crystal  symmetry  method  spin moment of Cr [μB]  experimental value
CuCrO2  R-3m  BLYP  2.38  ordered moment = 2.8 μB (single crystal, for Cr, 5 K, neutron diffraction)